Computed values

Q: What does r2SCAN + spin-orbit coupling give for Y2Cr2O7 in I41/a?
A: The orbital magnetic moment of chromium with spins along c is -0.031 μB.

Task: estimate the HSE06 result for Ca4NiO6 (10-11) in R-3c (top layer Ca, then O, from the bulk band edges).
Answer: surface ionisation energy 5.79 eV

Task: estimate the r2SCAN + spin-orbit coupling result for electrons in Bi4O4Se3 in Amm2 (remark: The undoped crystal's own electrons and holes change the coefficient by 10 μV/K or more up to 10¹⁹ per cm³ at 600 K and up to 10²⁰ at 900 K, and the second set's often at heavier doping and lower temperature too. Those values, of which some even have their sign reversed, hang on the gap, and on giving electrons and holes the same relaxation time. r2SCAN usually makes a gap too narrow. HSE06 gives these bands a gap of 0.71 eV).
Answer: maximum power factor per unit relaxation time (PF/τ) for Seebeck magnitudes ≥ 100 μV/K at 300 K 3.9 ×10¹⁰ W/(m K² s)

Task: estimate the r2SCAN result for v_{Al}^{0} in monoclinic AlNbO4 in C2/m (Al-rich).
Answer: formation energy of the unrelaxed defect 14.94 eV and net moment change 1 μB

Task: estimate the r2SCAN+U result for Fe2Mo3O12 in Pbcn.
Answer: electron effective mass m* 22.00 m0

Task: estimate the r2SCAN result for Nb5Sb4 in I4/m.
Answer: nearest-neighbour bond length d(Nb–Sb) 2.80 angstrom and Nb–Nb nearest-neighbor distance 2.96 angstrom

Task: estimate the r2SCAN result for BaRhSn2Ge in I4mm.
Answer: Fermi-level DOS including spin-orbit effects 0.44 per eV per atom

Task: estimate the r2SCAN result for Sr3Co2Ga3 in C2/m.
Answer: density of states at the Fermi level 0.65 per eV per atom

Q: What does r2SCAN give for Y2Pt (001) in Pnma (d_slab = 13.1 Å)?
A: The vacuum work function is 2.81 eV.

Q: What does r2SCAN+U give for Li5Ni3Mn2O10 in P-1?
A: The θCW is 91 K.

Task: estimate the r2SCAN result for Lu2Mo3O12 in P-421m.
Answer: nearest-neighbour bond length d(Mo–O) 1.75 angstrom and nearest-neighbour bond length d(Lu–O) 2.19 angstrom

Q: What does r2SCAN + spin-orbit coupling give for Ga3AsTeSe2 in Cm (remark: The undoped crystal's own electrons and holes change the coefficient by 10 μV/K or more up to 10¹⁸ per cm³ at 600 K and up to 10¹⁹ at 900 K, and the second set's often at heavier doping and lower temperature too. Those values, of which some even have their sign reversed, hang on the gap, and on giving electrons and holes the same relaxation time. r2SCAN usually makes a gap too narrow. HSE06 gives these bands a gap of 0.85 eV)?
A: The Seebeck coefficient at zero doping and T = 300 K is -377 μV/K, the Seebeck coefficient at zero doping and T = 600 K is -214 μV/K and the Seebeck coefficient at zero doping and T = 900 K is -164 μV/K.

Q: What does r2SCAN give for the (20-21) surface of ZrTc2 in P63/mmc?
A: The E_surf is 2.72 J/m^2.

Q: What does HSE06 + spin-orbit coupling give for electrons in Zn3BeSe4 in I-42m?
A: The thermoelectric power at 600 K and a carrier density of 1e+18 cm⁻³ is -352 μV/K, the thermoelectric power at 600 K and a carrier density of 1e+19 cm⁻³ is -169 μV/K and the thermoelectric power at 600 K and a carrier density of 1e+20 cm⁻³ is -51 μV/K.

Q: What does r2SCAN give for Zn11In in I41/amd?
A: The bare conduction-electron plasma energy Ep is 5.55 eV, the smallest eigenvalue of the unscreened plasma frequency tensor is 5.32 eV, the lowest plasmon energy ħω_pl is 11.78 eV, the −ε1/ε2 at 633 nm is 1.1, the solar absorptance αs (opaque) is 19 % and the VLT (10 nm film) is 9 %.

Task: estimate the r2SCAN result for Ba3BiSb2O9 in P-3m1.
Answer: reflectivity at 450 nm 29 %, reflectivity at 550 nm 14 %, reflectivity at 633 nm 12 % and reflectivity at 650 nm 13 %

Q: What does r2SCAN+U+rVV10 give for RbLiFeBr4 in I-4?
A: The size of the Br NMR quadrupolar coupling CQ is 117 MHz and the highest nuclear quadrupole resonance frequency of bromine is 58.3 MHz.

Task: estimate the r2SCAN+rVV10 result for AuSn(10-10) deposited on MgMoO4(110).
Answer: shortest interatomic distance across the interface 2.36 angstrom and potential step due to the interface dipole 0.54 eV

Q: What does r2SCAN+U, at the ground state's structure give for LiSrGaN2 in C2/m (site: Sr1)?
A: The estimated energy separation from the Ce³⁺ 5d state to the conduction band minimum is 0.08 eV.

Q: What does r2SCAN+U give for Mn3SnO6 in Pc?
A: The electric field gradient Vzz at Sn is 5.49 ×10²¹ V/m² and the tin electric field gradient (EFG) asymmetry parameter is 0.33.

Task: estimate the PBEsol result for WVSiN in Pmm2.
Answer: minimum optical phonon frequency ω_min at the Γ point (imaginary modes negative) 132.6 cm⁻¹, λ 0.522 and mean free path of electrons at 300 K 4.023 nm

Q: What does r2SCAN give for MgRu2O5 in Cm?
A: The largest atomic magnetic moment is 1.15 μB, the saturation magnetisation μ_0M_s is 0.00 T and the min(E_non-FM) − EFM is -10 meV per magnetic atom.

Task: estimate the r2SCAN result for U2Ir2In in P4/mbm.
Answer: occupation n_5s per In atom 1.1, occupied In 5s band centre relative to EF -5.83 eV, occupation n_5p per In atom 1.9 and occupied In 5p band centre relative to EF -2.67 eV

Task: estimate the r2SCAN+U result for Ce6TaO12 in R-3 (remark: One compound that might be among its lowest competing phases, Ce16O27 (from the Materials Project, space group P1, with 86 atoms in its primitive cell), went uncalculated, so the energy above the hull may be too low).
Answer: energy above the convex hull 0.0 meV/atom